Computed values

| compound | space group | case | functional | remark | result | lab value |
|---|---|---|---|---|---|---|
| AlTi7N8 | Fm-3m | dilute Ni solute | r2SCAN meta-GGA | it replaces Al; with a chemical potential of -2.23 eV for the replaced atom | solution energy relative to the elemental solute 0.41 eV | - |
| Sc3PdGa3Si2 | P-62m | - | r2SCAN meta-GGA | - | heat of formation -0.8 eV atom⁻¹ | - |
| Sc6SeO12 | R-3 | at 600 K | r2SCAN meta-GGA | - | single-grain lattice thermal conductivity κl (a axis, 100 nm grain) 2.9 W/mK; κL along b in a single 100 nm grain 2.9 W/mK; intragranular κ_lat along the c axis (grain size 100 nm) 3.4 W/mK | - |
| LaMg4Ir | Pmma, #51 | - | r2SCAN meta-GGA | - | La 5d PDOS at EF (states/eV/La atom) 0.94; La 4f PDOS at EF (states/eV/La atom) 0.093; Ir 5d PDOS at EF (states/eV/Ir atom) 0.32 | - |
| K2PdS2(001) surface | Immm, #71 | top layer K, then PdS2, from the bulk band edges | HSE06 hybrid DFT | - | conduction band minimum below the vacuum level 0.8 eV | - |
| TiRhCuAl | F-43m, #216 | - | MACE-MPA-0 (machine-learned potential) | - | wavenumber of the lowest-lying optical phonon at the Brillouin zone centre (negative if imaginary) 116.3 cm⁻¹ | - |
| CrHfTaO6 | P42nm, #102 | - | r2SCAN+U | - | modulus of rigidity (G) 111 GPa; modulus of elasticity in tension 287 GPa; Poisson's ratio ν 0.29; ρ 8.19 g/cm³; bulk modulus (K) 228 GPa; elastic anisotropy (universal index) 1.5 | - |
| SbN | Fm-3m, #225 | NSP calculation | r2SCAN meta-GGA | - | V/N 15 Å³ per atom | - |
| KCN(010) surface | Pmmn, #59 | top layer KCN, then KCN | r2SCAN meta-GGA | - | displacement of surface potassium atoms away from the middle of the slab -0.05 Å; displacement of surface carbon atoms away from the middle of the slab 0.09 Å; displacement of surface nitrogen atoms away from the middle of the slab -0.10 Å | - |
| trigonal Sb2Te (0001)/rock-salt MgO (100) interface | - | - | r2SCAN+rVV10 | this method failed a lab check: work of separation | separation work 0.32 J/m² | - |
| Li3LaAs2 | P-3m1, #164 | - | r2SCAN+rVV10 | - | ρ 4.49 g/cm³; energy relative to competing phases -22 meV atom⁻¹; E_coh per atom 3.71 eV atom⁻¹ | - |
| BaCrO4 | Cmcm, #63 | - | PET-MAD-S 1.6 (machine-learned potential) | - | wavenumber of the lowest-lying optical phonon at the Brillouin zone centre (negative if imaginary) 17.96 cm⁻¹ | - |
| GdFeO3-type YTiO3 | - | - | r2SCAN+rVV10 | - | K0 199 GPa | bulk modulus 163 GPa (GdFeO3-type perovskite, isothermal, from high-pressure compression) |
| CdS | P63mc, #186 | electrons | HSE06 with spin–orbit coupling | - | 600 K Seebeck coefficient when doped to 1e+18 carriers per cubic centimeter -361 μV/K; 600 K Seebeck coefficient when doped to 1e+19 carriers per cubic centimeter -176 μV/K; 600 K Seebeck coefficient when doped to 1e+20 carriers per cubic centimeter -58 μV/K | - |
| Ta (110) on Pd2Si (11−21) | - | - | r2SCAN+rVV10 | - | equilibrium interfacial distance d0 2.02 Å | - |
| Y5ZrRu6 | Immm, #71 | - | r2SCAN meta-GGA | - | average QTAIM atomic volume of Y 14.2 Å3; average QTAIM atomic volume of Zr 13.9 Å3; average QTAIM atomic volume of Ru 24.1 Å3 | - |
| Ba2LaRuO6 | R-3 | - | HISS | not the ground state | wavenumber of the lowest-lying optical phonon at the Brillouin zone centre (negative if imaginary) 34.62 cm⁻¹ | - |
| Ag2AsS2 | C2/m, #12 | - | r2SCAN meta-GGA | - | average imaginary part of the interband relative permittivity (800–2500 nm) 3.4 | - |
| Sr2InNpS6 | P21/c, #14 | - | r2SCAN+rVV10 | - | mean Bader charge on strontium atoms 1.56 e; mean Bader charge on indium atoms 1.45 e; mean Bader charge on neptunium atoms 2.02 e; mean Bader charge on sulfur atoms -1.10 e | - |
| SnS(100) surface | I4/m, #87 | 11.1 Å thick film | HISS | - | VBM depth below vacuum 5.8 eV | SnS (orthorhombic (GeS-type, Pnma)): surface ionisation energy 4.87 eV ((100) face, XPS secondary cut-off) |
| Mg2V3O8 | P63mc | - | r2SCAN with spin–orbit coupling | - | spin magnetisation 0.26 T | - |
| Sr2CaRh4Sb3 | P-4m2 | - | r2SCAN meta-GGA | - | ρλ along the worst axis 27.6 ×10⁻¹⁶ Ω m² | - |
| TiTa2Ru5B2 | P4/mbm, #127 | - | r2SCAN meta-GGA | - | Ti 3d PDOS per atom integrated over occupied states 2.8; barycentre of the filled part of the Ti 3d band referenced to the Fermi energy -2.51 eV; Ta 5d PDOS per atom integrated over occupied states 3.7; barycentre of the filled part of the Ta 5d band referenced to the Fermi energy -2.99 eV; Ru 4d PDOS per atom integrated over occupied states 7.3; barycentre of the filled part of the Ru 4d band referenced to the Fermi energy -3.11 eV | - |
| Sc6WO12 | R-3 | - | SCAN0 | - | calculated bandgap 5.7 eV | - |